Q: What does r2SCAN shifted to the HSE06 gap+SOC give for Sr2ZnBiN (P21/m)?
A: The computed absorption onset energy minus bandgap is 0.26 eV, the photon energy hν at the 10 per micron onset of direct absorption is 1.87 eV, the optical absorption coefficient for vertical transitions at a wavelength of 589 nm is 21 per μm and the ideal solar cell efficiency for a 0.5 μm thick absorber with direct absorption only is 16.3 %.

Task: estimate the r2SCAN+rVV10 result for GaHgLiCl4 (C2/m).
Answer: average Bader charge of Li 0.91 e, average Bader charge of Hg 0.02 e, average Bader charge of Ga 1.67 e and average Bader charge of Cl -0.65 e

Task: estimate the HSE06 result for Sr4Se3S (Pm-3m).
Answer: computed bandgap energy 3.14 eV

Q: What does PBEsol give for Nb2Li4TlKS8 (Pm)?
A: The enthalpy of formation is -1.05 eV per atom.

Task: estimate the r2SCAN+rVV10 result for MnP2S6 (R3).
Answer: ab-plane effective electron mass 1.6 m₀ and electron effective mass along the c axis 7.5 m₀

Q: What does PBEsol give for TaPbNO2 (P4/mmm) (same cell size and shape as BaTaNO2) (remark: doubtful)?
A: The conduction-band effective mass is 0.47 m₀.

Q: What does r2SCAN give for GaAuCa (Pnma)?
A: The volume per atom is 21.2 Å³ per atom.
When it is measured, the volume is 21.31 Å³/atom (diffraction).

Task: estimate the r2SCAN+SOC result for Ga3In5As8 (C2/m).
Answer: computed bandgap energy 0.00 eV

Task: estimate the r2SCAN result for TaSn2Pb4AsO13 (Pmn2_1).
Answer: crystallographic density D_x 8.84 g cm⁻³, energy relative to the most stable decomposition products 40 meV/atom and energy of cohesion 4.92 eV per atom

Task: estimate the HSE06 result for MgSnB2O6 (R-3).
Answer: volume per atom 9.6 Å³ per atom
As measured, it has a volume of 9.55 Å³/atom (diffraction).

Task: estimate the r2SCAN result for InAuAg2Ca4 (R-3m).
Answer: DOS at the Fermi level (SOC included) 0.45 per eV per atom

Task: estimate the r2SCAN result for Mo3W (C2/m).
Answer: DOS at the Fermi level (SOC included) 0.48 per eV per atom